Within r2SCAN meta-GGA, monoclinic As4 Fe3 Hf1 (space group Pm, No. 6) is found to have a maximum atomic magnetic moment μ_max of 2.90 μ_B, a magnetization of 0.00 T, a Fermi-level spin polarization magnitude of 0.00 % and an energy gain of the FM state over the most stable alternative spin configuration of -53 meV per magnetic atom.
Within r2SCAN meta-GGA, trirutile cobalt(II) tantalate is found to have a maximum atomic magnetic moment μ_max of 2.57 μ_B, a magnetization of 0.00 T and an energy gain of the FM state over the most stable alternative spin configuration of -4 meV per magnetic atom.
Within r2SCAN+U+rVV10, orthorhombic chromous orthosilicate (space group Fddd, No. 70) is found to have a maximum atomic magnetic moment μ_max of 2.98 μ_B, a magnetization of 0.00 T and an energy gain of the FM state over the most stable alternative spin configuration of -154 meV per magnetic atom.
Within r2SCAN meta-GGA, WNiCu2 (space group P-3) (remark: the magnetic order is undecided) is found to have a maximum atomic magnetic moment μ_max of 0.79 μ_B, a magnetization of 0.00 T, a Fermi-level spin polarization magnitude of 0.00 % and an energy gain of the FM state over the most stable alternative spin configuration of 0.0 meV per magnetic atom.
tetragonal Cu1 Sn1 V2 (space group P4_2/mmc, No. 131) was studied in r2SCAN meta-GGA, where its maximum atomic magnetic moment μ_max equals 1.62 μ_B, its magnetization equals 0.00 T, its Fermi-level spin polarization magnitude equals 0.00 % and its energy gain of the FM state over the most stable alternative spin configuration equals -154 meV per magnetic atom.
orthorhombic Co7 Ge1 (space group Cmce, No. 64) was studied in r2SCAN meta-GGA, where its maximum atomic magnetic moment μ_max equals 1.89 μ_B, its magnetization equals 1.60 T, its Fermi-level spin polarization magnitude equals 64 % and its energy gain of the FM state over the most stable alternative spin configuration equals 141.5 meV per magnetic atom.
Within r2SCAN+rVV10, monoclinic Co1 Ni2 Sc8 (space group C2/m, No. 12) (remark: the magnetic order is undecided) is found to have a maximum atomic magnetic moment μ_max of 1.03 μ_B, a magnetization of 0.01 T, a Fermi-level spin polarization magnitude of 21 % and an energy gain of the FM state over the most stable alternative spin configuration of 0.0 meV per magnetic atom.
Within r2SCAN+U, orthorhombic iron(III) phosphate (space group Pbca, No. 61) is found to have a maximum atomic magnetic moment μ_max of 3.85 μ_B, a magnetization of 0.00 T and an energy gain of the FM state over the most stable alternative spin configuration of -17 meV per magnetic atom. Experimentally, FePO4 (Pnma) has an ordered moment of 4.15 μB (for Fe, at 2 K, by neutron diffraction, on a powder).
monoclinic Mn1 Se4 Zr2 (space group C2/m, No. 12) was studied in r2SCAN meta-GGA, where its maximum atomic magnetic moment μ_max equals 4.16 μ_B, its magnetization equals 0.00 T, its Fermi-level spin polarization magnitude equals 0.00 % and its energy gain of the FM state over the most stable alternative spin configuration equals -11 meV per magnetic atom.
orthorhombic Co3 Ir2 O7 (space group Pmn2_1, No. 31) was studied in r2SCAN+U, where its maximum atomic magnetic moment μ_max equals 2.59 μ_B, its magnetization equals 0.00 T, its Fermi-level spin polarization magnitude equals 0.00 % and its energy gain of the FM state over the most stable alternative spin configuration equals -45.8 meV per magnetic atom.
orthorhombic Ba2 Bi1 Co1 O5 (space group Pma2, No. 28) was studied in r2SCAN+U, where its maximum atomic magnetic moment μ_max equals 2.96 μ_B, its magnetization equals 0.00 T and its energy gain of the FM state over the most stable alternative spin configuration equals -6 meV per magnetic atom.
Within r2SCAN+U+rVV10, MoBr3 (space group Fddd) is found to have a maximum atomic magnetic moment μ_max of 2.32 μ_B, a magnetization of 0.00 T and an energy gain of the FM state over the most stable alternative spin configuration of -1.6 meV per magnetic atom.
Within r2SCAN meta-GGA, Rb2LiRuH6 (space group P-3m1) (remark: the magnetic order is undecided) is found to have a maximum atomic magnetic moment μ_max of 0.52 μ_B, a magnetization of 0.07 T and an energy gain of the FM state over the most stable alternative spin configuration of 0.0 meV per magnetic atom.
Within r2SCAN+rVV10, Cs2Rh2Sn (space group R-3m) (remark: the magnetic order is undecided) is found to have a maximum atomic magnetic moment μ_max of 0.04 μ_B, a magnetization of 0.02 T and a Fermi-level spin polarization magnitude of 6 %.
Within r2SCAN+rVV10, orthorhombic Ni3 Ru1 Sb3 (space group Cmcm, No. 63) is found to have a maximum atomic magnetic moment μ_max of 0.61 μ_B, a magnetization of 0.00 T, a Fermi-level spin polarization magnitude of 0.00 % and an energy gain of the FM state over the most stable alternative spin configuration of -5 meV per magnetic atom.
monoclinic Si1 Sr1 Zr1 (space group P2/m, No. 10) was studied in r2SCAN meta-GGA (remark: the magnetic order is undecided), where its maximum atomic magnetic moment μ_max equals 0.06 μ_B, its magnetization equals 0.01 T and its Fermi-level spin polarization magnitude equals 2 %.
Y2Ge (space group Cmcm) was studied in r2SCAN meta-GGA (remark: the magnetic order is undecided), where its maximum atomic magnetic moment μ_max equals 0.51 μ_B, its magnetization equals 0.01 T and its Fermi-level spin polarization magnitude equals 14 %.
CeN (space group P63mc) was studied in r2SCAN meta-GGA (remark: the magnetic order is undecided), where its maximum atomic magnetic moment μ_max equals 0.73 μ_B and its magnetization equals 0.30 T.
orthorhombic Er1 Mn1 Si1 (space group Pnma, No. 62) was studied in r2SCAN meta-GGA (remark: 4f moments left out), where its maximum atomic magnetic moment μ_max equals 3.56 μ_B, its magnetization equals 0.00 T, its Fermi-level spin polarization magnitude equals 0.00 % and its energy gain of the FM state over the most stable alternative spin configuration equals -129 meV per magnetic atom.
Within r2SCAN meta-GGA, monoclinic Al2 Cu1 La2 Nd1 O9 (space group C2/c, No. 15) (remark: 4f moments left out) is found to have a maximum atomic magnetic moment μ_max of 0.82 μ_B, a magnetization of 0.00 T and an energy gain of the FM state over the most stable alternative spin configuration of -165 meV per magnetic atom.
Within r2SCAN+U+rVV10, trigonal Mn1 O6 Sn1 Zn2 (space group P-31c, No. 163) is found to have a maximum atomic magnetic moment μ_max of 2.70 μ_B, a magnetization of 0.32 T and an energy gain of the FM state over the most stable alternative spin configuration of 1 meV per magnetic atom.
Within r2SCAN meta-GGA, hexagonal Fe1 Nb3 Se6 (space group P6_322, No. 182) is found to have a maximum atomic magnetic moment μ_max of 3.24 μ_B, a magnetization of 0.00 T, a Fermi-level spin polarization magnitude of 0.00 % and an energy gain of the FM state over the most stable alternative spin configuration of -6 meV per magnetic atom.
orthorhombic Co5 Ru1 (space group Amm2, No. 38) was studied in r2SCAN meta-GGA, where its maximum atomic magnetic moment μ_max equals 1.99 μ_B, its magnetization equals 1.62 T, its Fermi-level spin polarization magnitude equals 48 % and its energy gain of the FM state over the most stable alternative spin configuration equals 14 meV per magnetic atom.
Within r2SCAN+U, Mg8V5O16 (space group P-1) is found to have a maximum atomic magnetic moment μ_max of 1.49 μ_B, a magnetization of 0.00 T and an energy gain of the FM state over the most stable alternative spin configuration of -31 meV per magnetic atom.